Calculated properties

HSE06 predicts that IrRh2Zn3Zr3 in P-62m, no. 189 has a computed bandgap of 0.00 eV.
HSE06 gives IS4U in P-1, no. 2 a computed bandgap of 0.16 eV.
LDA gives Au5Hf3 in P4/mmm, no. 123 a computed bandgap of 0.00 eV.
r2SCAN+U gives FeO6TaTi in P4_2nm, no. 102 a computed bandgap of 2.42 eV.
HSE06 gives Nb3Ta10 in P-1, no. 2 a computed bandgap of 0.00 eV.
HSE06 predicts that cubic cesium triiodogermanate has a computed bandgap of 0.86 eV. When CsGeI3 (R3m) is measured, the band gap is 1.6 eV.
HSE06 predicts that CoGeZr in P4/nmm, no. 129 has a computed bandgap of 0.00 eV.
r2SCAN predicts that Cu4GaY5 in P4/mmm, no. 123 (+2.4% uniaxial strain along [001], other dimensions held) has a computed bandgap of 0.00 eV.
HSE06 gives DyOF in R-3m (remark: 4f levels left out) a computed bandgap of 6.66 eV.
r2SCAN gives SrCuScF6 in C2/m a computed bandgap of 2.46 eV.
HSE06 predicts that beta-PtO2 in Pnnm has a computed bandgap of 2.04 eV. As measured, PtO2 (P-3m1) has a band gap of 1.3 eV (film, optical).
TASK predicts that BCo2Fe in Pnma, no. 62 has a computed bandgap of 0.00 eV.